Simulation summary

We ran a hybrid's calculation of manganese's light (HSE06 ΔSCF on r2SCAN+U's structure, scaled to measurement) on Mg25Al2O28 in R-3m and found that its energy of Mn²⁺'s emission is 1.76 eV.
We ran a hybrid's calculation of manganese's light (HSE06 ΔSCF on r2SCAN+U's structure, scaled to measurement) on CuMg2GaS4 in I-42m and found that its energy of Mn²⁺'s emission is 2.089 eV.
We ran a hybrid's calculation of manganese's light (HSE06 ΔSCF on r2SCAN+U's structure, scaled to measurement) on CaAl2O4 in P2_1/m and found that its energy of Mn²⁺'s emission is 1.821 eV.
When CaMgSi2O6 diopside is calculated with a hybrid's calculation of manganese's light (HSE06 ΔSCF on r2SCAN+U's structure, scaled to measurement), the energy of Mn²⁺'s emission is 1.82 eV.
When Mg3Zn5Hf4O16 in P2 (ion: Mn2+) is calculated with a hybrid's calculation of manganese's light (HSE06 ΔSCF on r2SCAN+U's structure, scaled to measurement), the energy of Mn²⁺'s emission is 2.45 eV.
When CaGa2O4 in Pna2_1 is calculated with a hybrid's calculation of manganese's light (HSE06 ΔSCF on r2SCAN+U's structure, scaled to measurement), the energy of Mn²⁺'s emission is 2.18 eV.
When Mg(OH)F in Pnma is calculated with a hybrid's calculation of manganese's light (HSE06 ΔSCF on r2SCAN+U's structure, scaled to measurement), the energy of Mn²⁺'s emission is 1.816 eV.
We ran a hybrid's calculation of manganese's light (HSE06 ΔSCF on r2SCAN+U's structure, scaled to measurement) on NaSrWReO8 in I-4 (ion: Mn2+) and found that its energy of Mn²⁺'s emission is 2.47 eV.
We ran a hybrid's calculation of manganese's light (HSE06 ΔSCF on r2SCAN+U's structure, scaled to measurement) on SrCa(SO4)2 in Amm2 and found that its energy of Mn²⁺'s emission is 2.45 eV.
When MgGeTeO6 in P-31c is calculated with a hybrid's calculation of manganese's light (HSE06 ΔSCF on r2SCAN+U's structure, scaled to measurement), the energy of Mn²⁺'s emission is 2.146 eV.
We ran a hybrid's calculation of manganese's light (HSE06 ΔSCF on r2SCAN+U's structure, scaled to measurement) on Ca2Sn3O8 in R-3m and found that its energy of Mn²⁺'s emission is 2.061 eV.
We ran a hybrid's calculation of manganese's light (HSE06 ΔSCF on r2SCAN+U's structure, scaled to measurement) on MgAu2I4 in P2/m (ion: Mn2+) and found that its energy of Mn²⁺'s emission is 1.76 eV.
When calciborite (CaB2O4) in Pccn (ion: Mn2+) is calculated with a hybrid's calculation of manganese's light (HSE06 ΔSCF on r2SCAN+U's structure, scaled to measurement), the energy of Mn²⁺'s emission is 2.35 eV.
When defect chalcopyrite MgGa2Se4 is calculated with a hybrid's calculation of manganese's light (HSE06 ΔSCF on r2SCAN+U's structure, scaled to measurement), the energy of Mn²⁺'s emission is 2.11 eV.
We ran a hybrid's calculation of manganese's light (HSE06 ΔSCF on r2SCAN+U's structure, scaled to measurement) on SrCa2AlO4F in I4/mcm and found that its energy of Mn²⁺'s emission is 1.98 eV.
When MgP4O6Cl10 in P-1 is calculated with a hybrid's calculation of manganese's light (HSE06 ΔSCF on r2SCAN+U's structure, scaled to measurement), the energy of Mn²⁺'s emission is 2.008 eV.